Ba2YCu4O8 (space group Cmmm) / LAK / a-axis lattice constant 3.906 Å / cell length b 27.531 Å / c 3.902 Å [experiment: a = 3.871, b = 27.231, c = 3.84 Å (295 K, diffraction, on the paper's own axes)]
iridarsenite (iridium diarsenide) / OFR2 / a-axis lattice constant 6.070 Å / cell length b 6.079 Å / c 6.172 Å / interaxial angle β 112.97 deg [experiment: a = 6.055, b = 6.072, c = 6.159 Å (powder, on the paper's own axes)]
Hf2VCr2N5 (space group R3m) / DFT-PBEsol (remark: doubtful) / a-axis lattice constant 3.103 Å / c 34.67 Å / density 10.03 g cm⁻³ / ⟨d$_{NN}$⟩ 2.105 Å
niggliite (SnPt) / r2SCAN+D3 / a-axis lattice constant 4.115 Å / c 5.456 Å [experiment: a = 4.104, c = 5.436 Å (NiAs type, 298 K)]
TlZnCsF$_4$ (space group I4mm, tetragonal), under uniaxial strain of +3% in the [001] direction / DFT-r2SCAN / a-axis lattice constant 4.156 Å / c 15.06 Å / density 6.113 g cm⁻³ / ⟨d$_{NN}$⟩ 2.261 Å / d$_{min}$(Tl–first shell) 2.781 Å / longest Tl bond length in the first coordination shell 2.940 Å
hydrogen (space group Pa$\bar{3}$, cubic), under 3 GPa / HSE06+D3 (remark: doubtful: two programs disagree under rVV10) / a-axis lattice constant 3.788 Å / ΔV/V -35.95 %
YMnFeGe2 (space group I-4m2), -0.75% biaxial strain in the (001) plane / DFT-PBEsol / a-axis lattice constant 3.859 Å / c 10.56 Å / density 7.286 g cm⁻³ / ⟨d$_{NN}$⟩ 2.492 Å / d$_{min}$(Fe–first shell) 2.362 Å / longest Fe bond length in the first coordination shell 2.362 Å
MoHgF$_6$ (space group R$\bar{3}$m, rhombohedral) / rev-vdW-DF2 (remark: doubtful) / a-axis lattice constant 5.620 Å / c 15.98 Å